HSEsol gives YCo3B2 in P6/mmm a spin moment of cobalt of 1.06 μB.

Measurements on Co (P63/mmc) find an ordered moment of 1.71 μB (powder, for Co). r2SCANh gives hcp cobalt metal in P63/mmc a spin moment of cobalt of 2.02 μB.

LAK gives α-CoI2 in P-3m1 a spin moment of cobalt of 2.56 μB.